Simulation summary

formula, symmetry, case, method, result, measured
Sr₃NiScO₆ (111̄) surface, "C2/c, monoclinic", "terminated by 2 Sr over O, from the bulk band edges", HSE, surface electron affinity 1.51 eV, -
LuZrN2, R-3m, -, r²SCAN, shear modulus 169 GPa; Young's modulus 407 GPa, -
alpha-AgGaO₂, -, -, "PBEsol, at 300 K with vibrations, on the crystal relaxed again in that", volume 12.1 Å³ per atom, "AgGaO2 (Pna21): volume 13.59 Å³/atom (293 K, diffraction)"
Na₅Nd₄Si₄O₁₆F, "I4̄, tetragonal", -, r²SCAN, nearest neighbours (Si–O) 1.62 Å; nearest neighbours (Nd–O) 2.35 Å; nearest neighbours (Na–O) 2.45 Å; nearest neighbours (Nd–F) 2.60 Å, -